Calculated properties

When AuC2Nb4Zn [P-6m2, hexagonal] is calculated with PBEsol, the D(E) averaged from about 0.2 eV below to about 0.2 eV above EF is 0.507 states/eV per atom, the Hill-averaged shear modulus GH is 92.46 GPa, the E_VRH is 238.9 GPa, the C11 is 331.5 GPa, the C12 is 123.4 GPa and the C13 is 132.1 GPa.
When C2NbTa2 [C2/c, monoclinic] is calculated with TM, the D(E) averaged from about 0.2 eV below to about 0.2 eV above EF is 0.368 states/eV per atom.
We ran HSE06 on CaGePt2Si [P4/nmm, tetragonal] and found that its D(E) averaged from about 0.2 eV below to about 0.2 eV above EF is 0.350 states/eV per atom.
When CuGaZr [P6_3/mmc, hexagonal] is calculated with r²SCAN, the D(E) averaged from about 0.2 eV below to about 0.2 eV above EF is 0.717 states/eV per atom.
We ran HSE06 on HfAu [Pmma] and found that its D(E) averaged from about 0.2 eV below to about 0.2 eV above EF is 0.836 states/eV per atom and its avg. Fermi velocity vF is 3.913 10⁵ m/s.
When GaHf4N2Zn [P-6m2, hexagonal] (uniaxial [11-20] strain of +3%, laterally clamped) is calculated with BEEF-vdW, the D(E) averaged from about 0.2 eV below to about 0.2 eV above EF is 0.319 states/eV per atom.
When Mo2SSe2Te [P3m1, trigonal] is calculated with rVV10, the D(E) averaged from about 0.2 eV below to about 0.2 eV above EF is 0.476 states/eV per atom.
When a (001) slab of In2LaPd (roughly 11 Å in thickness, outermost In sites occupied by Sn) is calculated with HISS, the D(E) averaged from about 0.2 eV below to about 0.2 eV above EF is 0.444 states/eV per atom.
When hcp iron [P6_3/mmc, hexagonal] (uniaxial [1-100] strain of +3%) is calculated with optB88-vdW, the D(E) averaged from about 0.2 eV below to about 0.2 eV above EF is 1.305 states/eV per atom, the avg. Fermi velocity vF is 3.425 10⁵ m/s, the E_strain is 12.51 meV per atom and the uniaxial stress (+ tensile, − compressive) is 12.66 GPa.
We ran HSE06 on AuHfZn2 [F-43m, cubic] (at the lattice parameters of HfPdZn2) and found that its D(E) averaged from about 0.2 eV below to about 0.2 eV above EF is 0.278 states/eV per atom and its avg. Fermi velocity vF is 8.318 10⁵ m/s.
When a (100) slab of MgRh2Zn2 (thickness ≈ 14 Å, indices referred to the ordered cell, Al substituted for the outermost Zn) is calculated with r²SCAN, the D(E) averaged from about 0.2 eV below to about 0.2 eV above EF is 0.340 states/eV per atom.
We ran WC on a (001) slab of Hf2Ta3 (thickness ≈ 9 Å, indexed as {433} in the underlying cubic cell) and found that its D(E) averaged from about 0.2 eV below to about 0.2 eV above EF is 1.188 states/eV per atom.
When L12 CrPt3 is calculated with HSE06, the D(E) averaged from about 0.2 eV below to about 0.2 eV above EF is 0.833 states/eV per atom, the spin polarization P close to the Fermi level is 55.76 % and the maximum site-projected spin moment is 3.401 μB. As measured, it has an ordered moment of 2.88 μB (for Cr, polarized neutron diffraction).
We ran optB88-vdW on HfMgN4Sc2 [P2/m, monoclinic] (uniaxial [100] strain of +2%) and found that its D(E) averaged from about 0.2 eV below to about 0.2 eV above EF is 0.032 states/eV per atom.
When Nb2Os [P-3m1, trigonal] is calculated with SCAN+rVV10, the D(E) averaged from about 0.2 eV below to about 0.2 eV above EF is 0.372 states/eV per atom.
When AgAl4Cu2Ir [P3m1, trigonal] (uniaxial [0001] strain of +1.6%) is calculated with HSE06, the D(E) averaged from about 0.2 eV below to about 0.2 eV above EF is 0.186 states/eV per atom.
We ran r²SCAN+SOC on Cl6KRh [R-3, rhombohedral] (remark: doubtful: a missing or small moment may come from starting with too little spin, or none) and found that its D(E) averaged from about 0.2 eV below to about 0.2 eV above EF is 0.978 states/eV per atom.
When HfS3TeV [P3m1, trigonal] ((0001)-plane biaxial strain: +1.5%) is calculated with rev-vdW-DF2, the D(E) averaged from about 0.2 eV below to about 0.2 eV above EF is 0.438 states/eV per atom, the spin polarization P close to the Fermi level is 70.85 %, the maximum site-projected spin moment is 1.198 μB, the E_strain is 3.817 meV per atom and the average in-plane stress (tensile positive) is 1.889 GPa.
We ran r²SCAN on Ca2InPt2 [C2/c, monoclinic] ((100)-plane biaxial strain: +1%) and found that its D(E) averaged from about 0.2 eV below to about 0.2 eV above EF is 0.322 states/eV per atom, its E_strain is 1.571 meV per atom and its average in-plane stress (tensile positive) is 1.095 GPa.
When Al3Cu2Rh [P4/mmm, tetragonal] is calculated with PBEsol, the D(E) averaged from about 0.2 eV below to about 0.2 eV above EF is 0.349 states/eV per atom, the C11 is 157.1 GPa, the C12 is 160.8 GPa, the C13 is 132.1 GPa, the C33 is 208.8 GPa and the C44 is 101.0 GPa.
We ran r²SCAN on WRu5Al4 [P4/mmm] (at 5 GPa) and found that its D(E) averaged from about 0.2 eV below to about 0.2 eV above EF is 0.686 states/eV per atom.
When AgAu2Sn4 [R-3m, rhombohedral] is calculated with r²SCAN, the D(E) averaged from about 0.2 eV below to about 0.2 eV above EF is 0.385 states/eV per atom, the Hill-averaged shear modulus GH is 15.02 GPa, the E_VRH is 42.25 GPa, the C11 is 94.32 GPa, the C12 is 73.17 GPa and the C13 is 58.09 GPa.
We ran BLYP on Ge3Pb [P-4m2, tetragonal] ((110)-plane biaxial strain: -0.5%) and found that its D(E) averaged from about 0.2 eV below to about 0.2 eV above EF is 0.190 states/eV per atom, its avg. Fermi velocity vF is 5.767 10⁵ m/s, its E_strain is 0.228 meV per atom and its average in-plane stress (tensile positive) is -0.277 GPa.
We ran HSE12s on CaPt2Y [Amm2, orthorhombic] and found that its D(E) averaged from about 0.2 eV below to about 0.2 eV above EF is 0.350 states/eV per atom and its avg. Fermi velocity vF is 6.383 10⁵ m/s.
We ran r²SCAN+D3(BJ)-ATM on the (101) surface of Y3CuZn2 [P4/mmm] (9.9 Å film) and found that its D(E) averaged from about 0.2 eV below to about 0.2 eV above EF is 0.870 states/eV per atom.
When body-centered cubic elemental silver is calculated with WC, the D(E) averaged from about 0.2 eV below to about 0.2 eV above EF is 0.281 states/eV per atom and the avg. Fermi velocity vF is 13.70 10⁵ m/s.
We ran r²SCAN-L on ScPt2Cd [P4/mmm] (remark: doubtful: it relaxed to a cell whose proportions differ from the given one's by over 8%) and found that its D(E) averaged from about 0.2 eV below to about 0.2 eV above EF is 0.598 states/eV per atom and its avg. Fermi velocity vF is 5.338 10⁵ m/s.
We ran BEEF-vdW on CoCu5Al4 [C2/m] and found that its D(E) averaged from about 0.2 eV below to about 0.2 eV above EF is 0.501 states/eV per atom, its spin polarization P close to the Fermi level is -35.85 % and its maximum site-projected spin moment is 1.017 μB.
We ran vdW-DF-C09 on a (110)-oriented surface of Al5Ni2RhRu2 [P4mm, tetragonal] (8.4 Å thick) and found that its D(E) averaged from about 0.2 eV below to about 0.2 eV above EF is 0.576 states/eV per atom.
We ran PBEsol on a (001)-oriented surface of C3Hf3N2Nb2 [I4/mmm, tetragonal] (11.3 Å thick) and found that its D(E) averaged from about 0.2 eV below to about 0.2 eV above EF is 0.343 states/eV per atom.
We ran r²SCAN+rVV10 on Pt3Se4Te2 [P3m1, trigonal] and found that its D(E) averaged from about 0.2 eV below to about 0.2 eV above EF is 0.289 states/eV per atom.
When N3Ti4 [I4/mmm, tetragonal] (at 10 GPa) is calculated with v2-sregTM, the D(E) averaged from about 0.2 eV below to about 0.2 eV above EF is 0.526 states/eV per atom.